Simulation summary

formula; symmetry; system; functional; remark; calculated band gap [eV]; measured
Hg2Cd4SeTe5; P3m1; on the lattice of Hg2Zn4SeTe5; hybrid DFT (HSE06); -; 0.55; -
Cu2InAlO4; C2/m; -; hybrid DFT (HSE06); -; 2.36; -
Na3PmTb2Se6; C2/m; -; hybrid DFT (HSE06); 4f levels left out; 2.57; -
Al3BN4; Imm2; -; hybrid DFT (HSE06); -; 4.28; -
MnIn2AlS6; C2/c; -; hybrid DFT (HSE06); -; 1.21; -
dihafnium sulfide; P-3m1; -; DFT (r2SCAN); -; 0.00; -
double perovskite barium calcium tungsten oxide; Fm-3m; -; DFT (r2SCAN); -; 3.27; Ba2CaWO6 (I4/m): band gap 3.6 eV (powder, diffuse reflectance)
CoMn2O6; P-31m; -; hybrid DFT (HSE06); -; 2.61; -